Simulation summary

EuPd2Sb2 (P4/nmm) by r²SCAN -> crystallographic density Dx 8.80 g/cc, atomization energy per atom 3.94 eV/atom, density of states at the Fermi level 0.54 per eV per atom
YP2O6F (I-42d) by r²SCAN (remark: without LO-TO splitting) -> ω_max(Γ) 1322 cm^-1
IrTeI (Pnma) by r2SCAN+D4 -> formation energy from the elements -0.09 eV/atom
L12 TiNi3 (Pm-3m) by r²SCAN -> formation energy from the elements -0.45 eV/atom; vs lab value: TiNi3 (hexagonal, P63/mmc): formation enthalpy -33.5 kcal/mol (298 K)
KBiF4 (I41/amd) by HSE -> theoretical energy gap 5.97 eV
Y2RhB6 (Pmma) by r²SCAN -> formation energy from the elements -0.66 eV/atom
(100) InGa2N3 surface (Cmc21), 9.9-Å-thick slab by WC -> VBM depth below vacuum 6.05 eV
ordered CdS0.5Se0.5 (P-4m2), -2.4% equibiaxial strain in (001) by RPBE -> mh* (harmonic average over directions) 0.248 m_0
(101) La2RuIr surface (I4/mmm) by r2SCAN+rVV10 -> work function Φ 2.97 eV
calcium tetraborate (R-3) by HSE -> theoretical direct gap Eg^dir 7.01 eV
rhombohedral tetraaluminium tricarbide (R-3m), external pressure of 4 GPa by GGA-PBEsol -> length of lattice vector a 3.312 angstrom, c 24.78 angstrom, crystallographic density Dx 3.046 g/cc, mean NN distance 1.951 angstrom, minimum first-shell distance around Al 1.905 angstrom, longest Al–neighbour distance in the first coordination sphere 2.152 angstrom; vs lab value: Al4C3 (D7_1, R-3m) at ambient pressure: a = 3.329, c = 24.933 Å; Al4C3 (R-3m) at ambient pressure: density 2.99 g/cm³ (specific gravity)
thorium nitride fluoride (P4/nmm) by HSE -> clamped-ion dielectric permittivity ε(∞) 4.58, lowest optical phonon frequency at Γ 117 cm^-1, ω_max(Γ) with LO–TO splitting 659 cm^-1
ScNbS2 (P21/m) by r²SCAN -> shear elastic modulus 81 GPa, elastic modulus 200 GPa
Ca3CdHg2 (P-3m1) by LDA -> density of electronic states g(E) within roughly 0.4 eV on either side of the Fermi level 0.595 states/eV per atom, frequency of the highest optical mode at Γ in the computed cell 181.1 cm^-1, mixing energy relative to CaHg and CaCd in the Pm-3m structure -1.396 meV per atom
PdAuAg6 (P4/mmm), -1% uniaxial deformation along [001] by r²SCAN -> volume 17.0 Å³ per atom
B3 beryllium selenide by LDA -> volume 16.5 Å³ per atom
ZrWSe4 (Pc) by r²SCAN -> volume 22.5 Å³ per atom
rubidium tetrachloropalladate(II) (P4/mmm) by HSE -> theoretical direct gap Eg^dir 3.24 eV
ordered NbSe0.5S1.5 (P-3m1) by GGA-PBEsol -> volume 19.2 Å³ per atom
normal spinel magnesium orthostannate (Fd-3m) by GGA-PBEsol -> lowest Γ-point phonon frequency excluding acoustic modes (imaginary reported as negative) 145.4 cm^-1, average κL at 300 K 25.39 W/m-K, κl,avg (300 K, no isotope scattering) 26.49 W/m-K
BaBe2P2 (I4/mmm) by a learned potential, on a structure that the potential relaxed and DFT didn't -> equilibrium volume V0 from ML force field relaxation only (no DFT relaxation) 17.71 Å³ per atom, E_f (MLIP energy and geometry, not DFT-relaxed) -0.879 eV/atom, ML-potential decomposition energy (negative if stable, structure relaxed by the potential and not by DFT) -170 meV per atom
Y3InH4 (P4/mmm) by r²SCAN -> magnetization M 0.00 μ_B/atom
TaNbReB (Amm2) by GGA-PBE -> magnetization M 0.00 μ_B/atom
SrLu2ZnO5 (I4/mcm) by HSE -> theoretical energy gap 5.02 eV
Ba2TcO4 (C2/m) by HSE -> volume 18.9 Å³ per atom
GdLuGa2Al4 (P4/mmm) by r²SCAN -> crystallographic density Dx 6.49 g/cc, energy above the convex hull of competing phases 54 meV per atom, atomization energy per atom 4.00 eV/atom, density of states at the Fermi level 0.30 per eV per atom
Li2CoAlO4 (R-3m) by r2SCAN+U -> magnetization M 0.00 μ_B/atom
KCuBeSiSe4 (Ama2) by r2SCAN+rVV10 -> formation energy from the elements -0.74 eV/atom
B2 MgRh by GGA-PBEsol -> volume 14.6 Å³ per atom; vs lab value: volume 14.88 Å³/atom (diffraction)
NH3F (R-3m) by r2SCAN+rVV10 -> theoretical energy gap 6.91 eV
BeZnS2 (R3m), +1.5% uniaxial deformation along [0001] by GGA-PBEsol (remark: doubtful) -> phonon thermal conductivity perpendicular to the c-axis at 300 K 28.51 W/m-K
Ag2FeI4 (I-42m) by r2SCAN+rVV10 -> largest atomic magnetic moment 3.44 μ_B, saturation magnetization 0.00 T, energy gain of the FM state over the most stable alternative spin configuration -3 meV per magnetic atom